Calculated properties

Compound, Symmetry, Case, Functional, Remark, Result, experiment
(001)-oriented NiMg7O8 surface, P4/mmm, "MgNiO2 termination above Mg2O2, from the bulk band edges", DFT-HSE06, -, conduction band minimum below the vacuum level 0.66 eV, -
AlLi3GeO5, Pna2_1, -, DFT-r2SCAN, -, ratio of bulk modulus to shear modulus 1.65; longitudinal sound velocity 6.92 km s⁻¹; transverse speed of sound 4.01 km s⁻¹; Debye sound velocity vD 4.45 km s⁻¹; θD 608 K; theoretical minimum κL 1.8 W/(m·K), -
Y3Co2In3, C2/m, -, DFT-r2SCAN, -, largest local spin moment inside an integration sphere 1.57 μ_B, -
(10-11)-oriented In2C3N6 surface, R-3c, -, r²SCAN+rVV10, -, surface energy γ 0.80 J/m2, -
FeSi2, P4/mmm, "(110) surface, 5.7 Å film", DFT (LDA), -, E_vac − EF 5.09 eV, "FeSi2 (Cmce): work function 4.7 eV (film, ultraviolet photoelectron spectroscopy)"
CeZnSi, P-6m2, -, DFT-r2SCAN, -, "plasma frequency ωp 2.35 eV; √⟨v_F²⟩ 2.26 ×10⁵ m/s; ρλ 23.6 ×10⁻¹⁶ Ω m²; ωp,min 2.31 eV; largest principal value of ωp 2.37 eV; ρ0λ along the best axis 23.2 ×10⁻¹⁶ Ω m²", -
wurtzite SiGe, P6_3mc, under +3.6% shear between [11-20] and [0001], Tersoff (force field), without LO-TO splitting, ω_max(Γ) 454 cm⁻¹, "Si0.5Ge0.5 (diamond-type random alloy, Fd-3m): highest zone-centre phonon 490 cm⁻¹ (film, 300 K, Raman scattering)"
Al3Pt12V, P4/mmm, -, DFT-r2SCAN, -, V/N 14.7 Å³ per atom, -
Cd2HgS3, Cmc2_1, -, r²SCAN+SOC, "The undoped crystal's own electrons and holes change the coefficient by 10 μV/K or more up to 10¹⁸ per cm³ at 900 K, and the second set's often at heavier doping and lower temperature too. Those values hang on the gap, and on giving electrons and holes the same relaxation time. r2SCAN usually makes a gap too narrow. HSE06 gives these bands a gap of 1.60 eV", "a-axis electrical conductivity per relaxation time σ/τ of the undoped material at 600 K 0.00024 ×10¹⁸ per Ω m s; a-axis electrical conductivity per relaxation time σ/τ of the undoped material at 900 K 0.012 ×10¹⁸ per Ω m s; σb/τ (undoped, 600 K) 0.00025 ×10¹⁸ per Ω m s; σb/τ (undoped, 900 K) 0.012 ×10¹⁸ per Ω m s; c-axis electrical conductivity per relaxation time σ/τ of the undoped material at 600 K 0.00026 ×10¹⁸ per Ω m s; c-axis electrical conductivity per relaxation time σ/τ of the undoped material at 900 K 0.013 ×10¹⁸ per Ω m s", -
BiInSb2Se2Te4, Pm, -, BEEF-vdW, -, hole conductivity effective mass (directional harmonic mean) 0.329 m_e, -
Ni2PdSe4, Fd-3m, -, DFT-r2SCAN, -, real part of the dielectric function at 633 nm -5.7; imaginary permittivity ε″ at 633 nm 18, -
Ag3Cu2F7, I4/mmm, -, DFT-r2SCAN, -, ratio of bulk modulus to shear modulus 7.66; longitudinal sound velocity 3.97 km s⁻¹; transverse speed of sound 1.33 km s⁻¹; Debye sound velocity vD 1.51 km s⁻¹; θD 191 K; theoretical minimum κL 0.67 W/(m·K), -
N, P6_3/mmc, (0001) in-plane biaxial strain of +1%, PBEsol+D3, doubtful, hole conductivity effective mass (directional harmonic mean) 3.344 m_e, -
3C-SiC, F-43m, C–N defect pair (C_Si–N_C), DFT-r2SCAN, -, "ΔE relative to the closest pair (lowest found, q = +1, d = 3.61 Å) 0.11 eV", -
(100)-oriented rock-salt CsF surface, -, "CsF termination above CsF, from the bulk band edges", DFT-r2SCAN, -, conduction band minimum below the vacuum level -0.26 eV, -
BaSrSb3, Pnna, -, r²SCAN+rVV10, -, Ba 5p PDOS per atom integrated over occupied states 6.0; mean energy of the filled barium 5p states measured from the Fermi level -13.71 eV; Sb 5s PDOS per atom integrated over occupied states 1.8; mean energy of the filled antimony 5s states measured from the Fermi level -9.08 eV; Sb 5p PDOS per atom integrated over occupied states 4.0; mean energy of the filled antimony 5p states measured from the Fermi level -2.34 eV, -
P2Te2SeS, P-1, -, DFT-r2SCAN, -, min. optical phonon freq. at Γ (imag. as negative) 41.67 cm⁻¹, -
Al2Au3Zr2, C2/m, -, DFT-r2SCAN, -, R at λ = 450 nm 52 %; R at λ = 550 nm 55 %; R at λ = 633 nm 56 %; R at λ = 650 nm 56 %, -
Pt3W deposited on a-HfO2, -, -, r²SCAN with HSE06 band edges, a learned potential made the glass; doubtful, hole injection barrier 3.26 eV, -
SnTlCsSe3, C2/m, -, r²SCAN+rVV10, -, zz component of the Cs electric-field-gradient tensor in its principal axis system 5.60 ×10²¹ V/m²; (Vxx − Vyy)/Vzz at the Cs site 0.30; magnitude of the Cs quadrupole coupling constant 0.465 MHz; frequency of the uppermost Cs NQR line 0.099 MHz; zz component of the Tl electric-field-gradient tensor in its principal axis system 11.8 ×10²¹ V/m²; (Vxx − Vyy)/Vzz at the Tl site 0.81, -
Mo2Cs3I9, P6_3/mmc, -, r²SCAN+U+rVV10 and HSE06, -, high-frequency relative permittivity 4.06; lattice contribution to the permittivity ε_latt 2.53; refractive index 2.01; birefringence δ 0.062; below-bandgap Fresnel reflectance 0.113; αe 70.1 Å³ per formula unit, -
FeN2F2, C2/m, -, DFT-HSE06, -, calculated VBM–CBM gap 4.24 eV, -
Cu3BeFe8O16, C2, -, r²SCAN+U, -, crystallographic density Dx 5.17 g cm⁻³; energy above the convex hull of competing phases 121 meV atom⁻¹, -
Sc3Te3Se, I4_132, -, r²SCAN+rVV10, -, G 37 GPa; Young's modulus E 89 GPa, -
GaCd2AgSe2S2, Fmm2, -, DFT (LDA), doubtful: it includes the strain energy of another functional's geometry, ΔH_mix relative to AgCd2GaS4 (I-42m) and AgCd2GaSe4 (I-42m) 5.571 meV atom⁻¹, -
PdK2C2, P-3m1, temp. 300 K, DFT-r2SCAN, -, lattice thermal conductivity κL in the a direction 2.1 W/(m·K); lattice thermal conductivity along the b axis 2.1 W/(m·K), -
double perovskite WMgBa2O6, Fm-3m, "N-for-O substitution (N_O), at the allowed chemical potentials that minimize its formation energy", r²SCAN with HSE06 band edges, -, formation energy with the Fermi level at midgap 1.66 eV, -
PTlF6, R-3, -, ωB97X, -, calculated direct band gap 11.96 eV, -
HfMnCs2Se4, Fddd, -, r²SCAN+rVV10, -, V/N 35.6 Å³ per atom, -
SbSiSe3, R-3, -, r²SCAN+rVV10, -, phonon cut-off frequency ν_max 543 cm⁻¹; phonon band center 169 cm⁻¹; Debye temperature from the mean phonon frequency 323 K; widest phononic band gap 121 cm⁻¹; ZPE 31.3 meV atom⁻¹; specific heat at constant volume at 298 K 0.298 J g⁻¹ K⁻¹, -
InMnTlBr6, P-31c, -, r²SCAN+U+rVV10, -, electron effective mass in the ab plane 0.97 m_e; electron m* (∥ c) 0.89 m_e, -
C16F8I2, P21/c, at 6 GPa, HSE06+D3(BJ), doubtful, hole conductivity effective mass (directional harmonic mean) 1.661 m_e, -